Calculated properties

With HSE06, we obtain for Ba2Mg2As2O [I4/mmm] (remark: without LO-TO splitting) a highest Γ-point phonon frequency of 400 cm⁻¹.

With HSE06, we obtain for SrHfPtAs2 [I-4m2, No. 119] (remark: without LO-TO splitting) a highest Γ-point phonon frequency of 216 cm⁻¹.

Calculations on La3SnO [Imm2, No. 44] with MACE-MPA-0 (machine-learned potential) (remark: without LO-TO splitting) yield a highest Γ-point phonon frequency of 286 cm⁻¹.

Calculations on geikielite (MgTiO3) [R-3] (-1.2% uniaxial strain along [1-100]) with r2SCAN (remark: without LO-TO splitting) yield a highest Γ-point phonon frequency of 722 cm⁻¹. Experimentally, unstrained MgTiO3 (R-3) has a highest zone-centre phonon of 714 cm⁻¹ (powder, 293 K, Raman spectroscopy).